Benchmark for KTaO3 (Pm-3m)

Heat capacity at 300 K. Calculations give 102.4 J/(K mol KTaO3) with PET-OMAD-S (machine-learned potential) and 101.8 J/(K mol KTaO3) with DFT-PBEsol. In the lab it is 100 J/(mol K) (heat capacity, powder, 303.15 K, differential scanning calorimetry).

Shear modulus. Calculations give 119.7 GPa with PET-OMAD-S (machine-learned potential), 142 GPa with HSE06+D3, 137 GPa with DFT-HSE06, 136 GPa with r²SCAN+D4, 128.9 GPa with DFT-PBEsol, 132.5 GPa with LAK, 123.2 GPa with vdW-DF, 123 GPa with DFT-PBE, 135 GPa with DFT-r2SCAN, 122 GPa with rVV10, 141 GPa with HSEsol, 137 GPa with PBE0, 135 GPa with DFT (LDA) and 129 GPa with vdW-DF-cx. Measurements give 124 GPa.

Static dielectric constant. Calculations give 472.4 with DFT-PBEsol, 404 with DFT-r2SCAN, 529 with r²SCAN+D3(BJ) and 126.7 with DFT (LDA). In the lab it is 242 (cubic perovskite, 298 K), 243 (cubic), 4000 (cubic perovskite, ceramic, 10 K, LCR meter dielectric spectroscopy) and 239 (cubic, 300 K).

Electron mass. Calculations give 0.41 m_e with r²SCAN+SOC, 0.414 m_e with SCAN, 0.406 m_e with RPBE, 0.387 m_e with DFT-PBEsol, 0.393 m_e with rev-vdW-DF2, 0.406 m_e with MS0, 0.405 m_e with DFT-PBE, 0.425 m_e with r²SCAN-L, 0.376 m_e with DFT (LDA), 0.383 m_e with LDA (VWN), 0.418 m_e with DFT-r2SCAN, 0.406 m_e with DFT-HSE06, 0.406 m_e with BLYP and 0.513 m_e with mBJ+SOC. Measurements give 0.8 m_e (perovskite, density-of-states, Seebeck coefficient), 0.5 m_e (density-of-states, degenerate n-type, Schottky barrier tunnelling) and 0.69 m_e (perovskite).

C44. Calculations give 100 GPa with BEEF-vdW, 110 GPa with DFT-HSE06, 108 GPa with r²SCAN+D4, 99.45 GPa with DFT-PBEsol, 98.03 GPa with DFT-PBE, 101 GPa with DFT (LDA), 108 GPa with r²SCAN+D3, 110 GPa with PBE0, 107 GPa with B3LYP, 96.92 GPa with PET-OMat-S (machine-learned potential), 109 GPa with SCAN, 107.7 GPa with DFT-r2SCAN, 107.7 GPa with r²SCAN+rVV10 and 96 GPa with vdW-DF2. In the lab it is 109 GPa (cubic, single crystal, 298 K).

Lattice thermal conductivity at 300 K. Calculations give 10.78 W/(m K) with PET-OMat-S (machine-learned potential), 5.47 W/(m K) with Boltzmann equation in PET-MAD, on a structure that the potential relaxed and DFT didn't, by the Boltzmann equation in a learned potential, 9.6 W/(m K) with Boltzmann equation in r²SCAN, 6.43 W/(m K) with Boltzmann equation in the hybrid HSE06, by the Boltzmann equation in HSE06, 6.4 W/(m K) with Boltzmann equation in the hybrid HSE06 and 15.23 W/(m K) with PET-OMAD-S (machine-learned potential). Experiment gives 13.1 W/(m K) (thermal conductivity, 300 K) and 13.4 W/(m K) (thermal conductivity, 300 K, 3-omega).

Band gap. Calculations give 2.29 eV with v2-sregTM, 8.93 eV with LC-ωPBE, on the r²SCAN structure, 2.07 eV with DFT (LDA), 2.51 eV with mBEEF, 3.31 eV with GW (G₀W₀@PBE), 2.62 eV with DFT-r2SCAN, 2.14 eV with DFT-PBE, 2.08 eV with DFT-PBEsol, 3.90 eV with GW (G₀W₀@r²SCAN), 3.43 eV with HSEsol, 4.33 eV with HISS, on the r²SCAN structure, 3.58 eV with GW (G₀W₀@LDA), 4.44 eV with DD-RSH-CAM with spin-orbit coupling, on the r²SCAN structure and 2.16 eV with RPBE. Measurements give 3.5 eV (n-type), 3.57 eV (cubic perovskite, electroreflectance), 3.6 eV (powder, diffuse reflectance absorption spectroscopy) and 3.62 eV (perovskite, cubic, 286 K, second of two analyses, Faraday effect).

Electronic dielectric constant. Calculations give 4.91 with DFT-r2SCAN, 5.37 with PBE+D3, 5.522 with HLE16, 4.28 with r²SCAN0, 4.51 with HSE06+D3, 4.45 with r²SCAN shifted to the HSE06 gap, 5.481 with DFT-PBE, 4.45 with r²SCAN with independent particles and HSE06's gap, on the r²SCAN structure, 4.53 with DFT-HSE06, 5.471 with DFT (LDA), 4.45 with r²SCAN with independent particles and HSE06's gap, 4.48 with PBE0, 4.58 with B3LYP and 5.53 with DFT-PBEsol. In the lab it is 4.592 and 4.3 (single crystal, infrared reflectivity).

Young's modulus. Calculations give 319.4 GPa with vdW-DF-cx, 302 GPa with DFT-PBE, 319.1 GPa with DFT-PBEsol, 334 GPa with DFT-r2SCAN, 339 GPa with PBE0, 335 GPa with DFT (LDA), 277 GPa with MACE-MPA-0 (machine-learned potential), 299.8 GPa with vdW-DF, 297.7 GPa with PET-OMat-S (machine-learned potential), 311 GPa with revPBE+D3, 318 GPa with revTPSS, 352 GPa with HSE06+D3, 338.1 GPa with DFT-HSE06 and 297.5 GPa with PET-OMAD-S (machine-learned potential). In the lab it is 316 GPa.

Direct gap. Calculations give 4.96 eV with DD-RSH-CAM, 2.86 eV with revPBE, 2.80 eV with DFT-PBE, 2.71 eV with DFT-PBEsol, 4.05 eV with r²SCANh, on the r²SCAN structure, 4.31 eV with GW (G₀W₀@LDA), 2.81 eV with PBE+D3, 7.39 eV with r²SCAN50, 3.26 eV with DFT-r2SCAN, 4.61 eV with GW (G₀W₀@r²SCAN), 2.45 eV with PBEsol+SOC, 4.23 eV with DFT-HSE06, 4.90 eV with PBE0 and 4.06 eV with GW (G₀W₀@PBEsol). Experiment gives 4.35 eV (smallest direct gap, single crystal, spectroscopic ellipsometry) and 4.15 eV (smallest direct gap, 295 K, spectroscopic ellipsometry).